Simulation summary

We ran r²SCAN on Na2NpO6V (C2/m) and found that its magnetic moment is 0.0 μB per atom.
We ran r2SCAN+rVV10 on Ti2TeO6 (C2) and found that its magnetic moment is 0.0 μB per atom.
When O4SeSn (Ima2) is calculated with r2SCAN shifted to the HSE06 gap, the refractive index at long wavelengths is 1.86, the electronic permittivity is 3.47, the refractive index at 589 nm is 1.90, the birefringence at long wavelengths is 0.066, the birefringence at 589 nm is 0.074 and the Abbe number is 34.
We ran r²SCAN on Au2Ga2Sn (P6_3/mmc) and found that its states at the Fermi level is 0.31 per eV per atom.
We ran r2SCAN+rVV10 on AsGe2La6Te3 (C2/m) and found that its band centre from the Fermi level (filled shells, Ge 4p) is -1.23 eV, its electrons per atom (filled shells, As 4s) is 1.5, its band centre from the Fermi level (filled shells, As 4s) is -10.40 eV, its electrons per atom (filled shells, As 4p) is 3.8, its band centre from the Fermi level (filled shells, As 4p) is -2.40 eV and its electrons per atom (filled shells, Te 5s) is 1.6.
When thortveitite-type In2Ge2O7 (C2/m) is calculated with LDA, the volume is 13 Å³ per atom. In experiments on it, the volume is 12.54 Å³/atom (diffraction).
We ran r2SCAN shifted to the HSE06 gap with spin–orbit coupling on SrCa4Te5 (I4/mmm) and found that its calculated onset above band gap is 1.03 eV, its onset of direct absorption at 10 per μm is 3.34 eV, its direct absorption at 589 nm is 0.00 per μm and its efficiency of an ideal solar cell 0.5 μm thick by direct absorption is 3.2 %.
When BrCl2MnNa (Cmcm) is calculated with r2SCAN+U, the volume is 23 Å³ per atom.
We ran r²SCAN on LaNiOs (Imma) (remark: the magnetic order is undecided) and found that its largest atomic moment is 0.11 μB, its magnetisation is 0.02 T, its size of the spin polarisation at Fermi level is 13 % and its lead of parallel spins over the best other order is 1 meV per magnetic atom.
When B4HfMn (Pbam) is calculated with r²SCAN, the shear modulus is 208 GPa, the Young's modulus is 485 GPa, the Poisson ratio is 0.17, the density is 8.75 g/cm³, the hydrostatic bulk modulus is 241 GPa and the universal anisotropy index is 0.09.
We ran r2SCAN+rVV10 on H4O5Sr3 (P-3m1) and found that its distance to the next valence band is 0.00 eV.
When Sr3Ga2As4 (C2/c) (at 600 K) is calculated with r2SCAN+rVV10, the frequency below which heat is carried in 100 nm grains (50%) is 42 cm-1 and the frequency below which heat is carried in 100 nm grains (90%) is 116 cm-1.